Calculated properties

Within r²SCAN+SOC, conduction electrons in monoclinic SnAu3P7 (No. 11) (remark: The undoped crystal's own electrons and holes change the coefficient by 10 μV/K or more up to 10¹⁸ per cm³ at 300 K, up to 10¹⁹ at 600 K and up to 10²⁰ at 900 K, and the second set's often at heavier doping and lower temperature too. Those values hang on the gap, and on giving electrons and holes the same relaxation time. r2SCAN usually makes a gap too narrow. HSE06 gives these bands a gap of 0.47 eV) is found to have a largest ratio of power factor to scattering time at 300 K with a thermopower of at least 100 μV/K in magnitude of 5.3 ×10¹⁰ W/(m K² s), a largest ratio of power factor to scattering time at 600 K with a thermopower of at least 100 μV/K in magnitude of 12 ×10¹⁰ W/(m K² s) and a largest ratio of power factor to scattering time at 900 K with a thermopower of at least 100 μV/K in magnitude of 26 ×10¹⁰ W/(m K² s).
Within DFT-r2SCAN, the (1 1 0) surface of orthorhombic Gd2NCl3 (No. 60) (terminated by half a plane of Cl over Cl, pattern: 2 of 2 that end so, from the bulk band edges) is found to have a surface electron affinity (EA) of 2.94 eV.
tetragonal Cu5Ag4 (No. 139) was studied in EAM (force field) (remark: doubtful: it relaxed to a cell whose proportions differ from the given one's by over 8%), where its volume per atom equals 14.6 Å³ per atom.
Within rVV10, trigonal NbSnS3Se (No. 156) is found to have a minimum optical phonon frequency ω_min at the Γ point (imaginary modes negative) of 28.24 cm^-1.
Within DFT-r2SCAN, Ti2Ta3Hf3 (Immm) is found to have a theoretical electronic band gap of 0.00 eV.
Within DFT-r2SCAN, Ni2Pd16B3 (C2/m) is found to have an incompressibility of 172 GPa.
P63/mmc SrIn2P2(0001) contacted by R-3m SrSn2As2(0001) was studied in r²SCAN+rVV10 with HSE06 band edges (remark: this method failed a lab check: a barrier's change between two metals on one substrate), where its n-type Schottky barrier equals 1.17 eV and its p-type Schottky barrier equals -0.17 eV.
Within DFT-PBEsol, tetragonal Sn2CdCaP4 (No. 82) is found to have a minimum optical phonon frequency ω_min at the Γ point (imaginary modes negative) of 56.11 cm^-1.
Ca2PdCu3Sn4 (P-4m2) was studied in DFT-r2SCAN, where its unscreened intraband plasma energy equals 5.52 eV, its lowest principal unscreened plasma frequency equals 4.09 eV, its lowest plasmon frequency equals 12.56 eV, its −Re(ε)/Im(ε) at a wavelength of 633 nm equals 1.1, its solar energy absorption of an opaque layer equals 34 % and its fraction of daylight transmitted by a 10-nm-thick film equals 46 %.
YGaN2 (R-3m) was studied in DFT (LDA), where its minimum optical phonon frequency ω_min at the Γ point (imaginary modes negative) equals 94.45 cm^-1.
The (0 0 1) surface of orthorhombic Co6FeMn (No. 38) (terminated by FeCo3 over MnCo3 and, on the other side, terminated by MnCo3 over FeCo3) was studied in DFT-r2SCAN, where its mean E_surf equals 2.42 J m-2 and its azimuthally averaged mean surface stress (tensile > 0) equals 1.8 N/m.
Within r²SCAN+rVV10 with HSE06 band edges, Al(Be) in tetragonal SnBeAg2Se4 (No. 82) (under the most favorable growth conditions for the defect) is found to have a ΔE_f(q = +1) with the Fermi energy at the VBM of -0.45 eV, a ΔE_f(q = 0) with the Fermi energy at the VBM of 0.97 eV and a ΔE_f(q = -1) with the Fermi energy at the VBM of 2.77 eV.
KCuHgS2 (P2/c) was studied in r²SCAN+rVV10 shifted to the HSE06 gap, where its long-wavelength refractive index equals 2.32, its optical dielectric constant equals 5.38, its refractive index at 589 nm equals 2.48, its Δn(λ → ∞) equals 0.152, its optical anisotropy Δn (589 nm) equals 0.194 and its photon energy at which the direct absorption coefficient reaches 1 μm⁻¹ equals 2.99 eV.
Within DFT-r2SCAN, RbKAgF6 (Cm) is found to have a distance to the convex hull of 4 meV/atom, an atomisation energy per atom of 3.10 eV/atom and a ρ of 4.06 g/cm³.
Within r²SCAN+SOC, conduction electrons in monoclinic TaAlO4 (No. 12) is found to have a highest power factor normalised by the relaxation time at 300 K of 12 ×10¹⁰ W/(m K² s), a highest power factor normalised by the relaxation time at 600 K of 24 ×10¹⁰ W/(m K² s) and a highest power factor normalised by the relaxation time at 900 K of 33 ×10¹⁰ W/(m K² s).
Within DFT-r2SCAN, orthorhombic NiCo2 (No. 71) is found to have a ΔE_f of 0.02 eV/atom.
Within DFT-r2SCAN, tetragonal CdNaAs (No. 129) is found to have a ρ of 4.94 g/cm³, a ΔE vs. competing phases of 24 meV/atom and an atomisation energy per atom of 2.16 eV/atom.
Within r²SCAN with HSE06 band edges, Ca(i) in cubic Ca2NF (No. 227) (under the most favorable growth conditions for the defect) (remark: further charges may be stable) is found to have a ΔH_f (E_F = E_VBM + E_g/2) of 4.88 eV.
Within r²SCAN+rVV10, monoclinic TiS3 (No. 11) is found to have a volume per atom of 18.6 Å³ per atom. Experiment gives it a volume of 18.12 Å³/atom (293 K, diffraction).
triclinic KB3S5 (No. 1) (+2.4% strain along [010], no Poisson relaxation) was studied in DFT-HSE06 (remark: without LO-TO splitting), where its highest-frequency Γ mode without LO–TO splitting equals 982 cm^-1.
Within r²SCAN+rVV10 shifted to the HSE06 gap, triclinic NpSrLi2Br8 (No. 2) is found to have a long-wavelength refractive index of 1.82, an optical dielectric constant of 3.30, a refractive index at 589 nm of 1.87, a Δn(λ → ∞) of 0.056, an optical anisotropy Δn (589 nm) of 0.071 and an Abbe's number of 19.
monoclinic VTi2Na3Se6 (No. 12) was studied in DFT-r2SCAN, where its absolute value of the nuclear quadrupole coupling constant of vanadium equals 3.88 MHz and its highest V NQR frequency equals 0.829 MHz.
monoclinic V2NaKO6 (No. 15) was studied in DFT-r2SCAN, where its highest polar longitudinal optical phonon frequency equals 1018 cm^-1.
Within DFT-r2SCAN, In4Ga2Sb3As3 (P3m1) (remark: metallic, and in good metals electrons carry most of the heat; the lattice part leaves out scattering by electrons, so may be too high) is found to have a minimum optical phonon frequency ω_min at the Γ point (imaginary modes negative) of 26.03 cm^-1, a mean κ_lat (T = 300 K) of 9.957 W m-1 K-1, an in-plane (⊥ c) lattice thermal conductivity at 300 K of 10.59 W m-1 K-1 and an isotopically pure lattice thermal conductivity κ_pure at 300 K, averaged over x, y and z of 10.02 W m-1 K-1.
Within r²SCAN with HSE06 band edges, CsK2Ho(PO4)2 (P-3m1) (remark: only lower bounds) is found to have a p-type limit of E_F − E_V of 0.22 eV and an E_C − E_F at the n-type dopability limit of 1.84 eV.
Within r²SCAN+rVV10, RbTlIn2Br4 (P2/m) is found to have an n-type DOS effective mass of 0.57 mₑ, an effective density of states at the conduction band edge at 300 K of 1.1e+19 per cm³, a spacing of the two lowest CBs of 0.26 eV, a m_h of 0.40 mₑ, a m*_DOS,h of 0.49 mₑ and an effective density of states in the valence band at 300 K of 8.5e+18 per cm³.
Within r²SCAN+D4, the (0 0 1) surface of monoclinic BiHf2 (No. 12) is found to have a vacuum work function of 3.98 eV.
Within r²SCAN+SOC, orthorhombic LiB6C (No. 38) is found to have a S_undoped(900 K) of -288 uV/K.
Within r²SCAN+rVV10, orthorhombic PuPaNaS4 (No. 74) is found to have a distance to the convex hull of 97 meV/atom, an atomisation energy per atom of 5.28 eV/atom, a ρ of 5.28 g/cm³ and a formation energy per atom including spin-orbit coupling of -1.841 eV/atom.
monoclinic K2ZnN4H8 (No. 14) was studied in DFT-r2SCAN, where its m_e* equals 0.45 mₑ.
Within DFT-r2SCAN, RaAg6Se4 (I4/mmm) is found to have a silver 4d density of states at the Fermi energy per eV per silver atom of 0.005, a radium 6d density of states at the Fermi energy per eV per radium atom of 0.001 and a selenium 4p density of states at the Fermi energy per eV per selenium atom of 0.021.
Within DFT-r2SCAN, cubic Cr4CuSe8 (No. 216) is found to have a minimum Cu–Se interatomic distance of 2.35 Å and a minimum Cr–Se interatomic distance of 2.48 Å.